{"compound": "monoclinic indium monoselenide", "space_group": "C2/m, No. 12", "system": "electron trapped by its own lattice distortion", "method": "r2SCAN+rVV10", "remark": "no self-trapped carrier was found", "polaron binding energy [eV]": 0.00}
{"compound": "Zn2MgCa4", "space_group": "R-3m, No. 166", "method": "r²SCAN", "Ca 3d projected DOS at the Fermi level (states/eV per Ca atom)": 0.66, "Zn 3d projected DOS at the Fermi level (states/eV per Zn atom)": 0.004}
{"compound": "NiMgO3", "space_group": "Pnma, No. 62", "system": "(010) surface, O-terminated, with Ni beneath, from the bulk band edges", "method": "r2SCAN+U", "surface ionization energy [eV]": 7.53}
{"compound": "Ga3Cr2V3", "space_group": "Imm2, No. 44", "method": "r²SCAN", "ħω_p [eV]": 1.77, "root-mean-square Fermi velocity [×10⁵ m/s]": 1.96, "product of resistivity and mean free path [×10⁻¹⁶ Ω m²]": 34.9, "minimum plasma energy ħω_p [eV]": 0.52, "maximum plasma frequency [eV]": 2.68, "product of resistivity and electron mean free path along the most favourable axis [×10⁻¹⁶ Ω m²]": 16.1}
{"compound": "OsIrSbTeSeS", "space_group": "P21, No. 4", "system": "(001) surface", "method": "r2SCAN+rVV10", "surface ionization energy [eV]": 4.97}
{"compound": "nickel monoboride (NiB)", "space_group": "I41/amd, No. 141", "measured": "NiB (Cmcm): resistivity 50 μΩ cm (295 K), resistivity 50 μΩ cm (298 K)", "method": "r²SCAN", "phonon-limited in-plane resistivity ρ_ab at 300 K [μΩ cm]": 28.68, "ρ_ph(300 K) along c [μΩ cm]": 44.09, "electron-phonon coupling constant λ": 0.649, "electron mean free path λ (300 K) [nm]": 3.672}
{"compound": "W3Zn2O8", "space_group": "R3m, No. 160", "method": "r2SCANh", "calculated VBM–CBM gap [eV]": 2.19}
{"compound": "InCaKCl4", "space_group": "I4mm, No. 107", "method": "r2SCAN+rVV10", "normalized first moment of the occupied Cl 3p projected density of states about the VBM [eV]": -1.94}
{"compound": "Ta2Ca3O8", "space_group": "Cmce, No. 64", "method": "r²SCAN", "avg. Bader vol. (Ca) [Å³]": 11.9, "avg. Bader vol. (Ta) [Å³]": 11.8, "avg. Bader vol. (O) [Å³]": 17.3}
{"compound": "monoclinic Bi2Se3O10(110) on top of cubic RbCl(100)", "method": "r2SCAN+rVV10", "work of separation [J/m²]": 0.25, "minimum atom–atom distance between film and substrate [Å]": 2.70, "interface dipole [eV]": 0.71}
{"compound": "In2IrZr6", "space_group": "P-62m, No. 189", "method": "r²SCAN", "interband imaginary permittivity ε″ at 3 eV": 14, "interband imaginary permittivity ε″ at 5 eV": 9.2}
{"compound": "RbFrSe2S2", "space_group": "C2/m, No. 12", "method": "SG4", "average volume per atom [Å³/atom]": 31.5}
{"compound": "amorphous Si-Mg-B-O (cation ratio Si:Mg:B = 63:24:13)", "method": "r2SCAN+rVV10", "remark": "a learned potential made the glass", "site-averaged B Born charge [e]": 2.19, "site-averaged Mg Born charge [e]": 1.98, "site-averaged O Born charge [e]": -1.62, "site-averaged Si Born charge [e]": 3.15}
{"compound": "Al3Cu3NbTa", "space_group": "P4mm, No. 99", "system": "-3% biaxial strain in the (001) plane", "method": "HSE06", "lowest zone-centre optic mode frequency (negative when imaginary) [1/cm]": 111.0}
{"compound": "barium aluminum niobate (Ba2AlNbO6)", "space_group": "Fm-3m, No. 225", "system": "Ba vacancy", "method": "r2SCAN with HSE06 band edges", "remark": "further charges may be stable", "zero-phonon line (ZPL) for electron capture at q = -1 [eV]": 3.89, "structural relaxation energy after a defect of charge -1 captures an electron [eV]": 1.04, "average vibrational quantum for electron capture by a centre of charge -1 [meV]": 56, "lower limit of the Huang-Rhys parameter for electron capture at q = -1": 18.4, "configuration-coordinate crossing-point barrier for electron capture by the -1 charge state [eV]": 1.95, "luminescence peak if a centre of charge -1 captures an electron radiatively [eV]": 2.85}
{"compound": "Pt2Ca5Sb", "space_group": "I4/mcm, No. 140", "method": "r²SCAN", "reflectance trough wavelength [nm]": 540, "reflectance at the dip [%]": 33}